1. rutile lead dioxide, Si(Pb) center, site fraction 1/8: BEEF-vdW energy of substitution -3.69 eV
2. Ba3Pd2Au2Ge4 (Immm): r2SCAN meta-GGA absorption cross section per particle volume (C_abs/V) for a small sphere immersed in water, 400 to 700 nm 24 μm²/μm³, absorption cross section per particle volume (C_abs/V) for a small sphere immersed in water, 700 to 1350 nm 6.8 μm²/μm³
3. Ni5ZrO4(BO3)2 (Pmc21): r2SCAN+U formation energy relative to the convex hull 51 meV atom⁻¹, mass density 5.27 g/cm^3
4. barium magnesium carbonate (R-3c), Mg(i) center, growth conditions most conducive to defect formation: r2SCAN with HSE06 band edges (remark: further charges may be stable) defect formation energy of the +2 charge state for E_F at the valence band edge -2.11 eV, defect formation energy of the +1 charge state for E_F at the valence band edge 1.58 eV, defect formation energy of the 0 charge state for E_F at the valence band edge 5.51 eV
5. CaTiNbIr2 (I-4m2): r2SCAN meta-GGA minimum niobium–iridium bond distance d_min 2.56 Å, minimum titanium–iridium bond distance d_min 2.56 Å, minimum calcium–iridium bond distance d_min 3.34 Å
6. Ag5AsS5 (C2/m): r2SCAN meta-GGA mean atoms-in-molecules (AIM) basin volume for Ag 19.1 Å3, mean atoms-in-molecules (AIM) basin volume for As 14.9 Å3, mean atoms-in-molecules (AIM) basin volume for S 20.3 Å3
7. hexagonal SrPd5(11-21) on a hexagonal AlN(10-10) substrate: r2SCAN+rVV10 with HSE06 band edges (remark: this method failed a lab check: a barrier's change between two metals on one substrate) n-type Schottky barrier 3.40 eV, p-type Schottky barrier 2.24 eV
8. MnTa2O6 (P2/c): r2SCAN+U volume 11.7 Å3/atom; vs measured: MnTa2O6 (Pbcn): volume = 11.71 Å³/atom (diffraction)
9. (10-4)-oriented Mg13TeS12 surface (C2/m): r2SCAN meta-GGA surface energy per unit area 0.48 J/m²
10. Mg3Zr2 (R-3m): DFT (PBEsol) D(E) averaged from about 0.2 eV below to about 0.2 eV above E_F 0.750 states/eV per atom
11. Sn2VF6 (C2/c): r2SCAN+U net magnetic moment μ 0.00 μ_B/atom
12. Ca4BiAsI2 (P2/m): r2SCAN+rVV10 electron effective mass m* 0.47 m0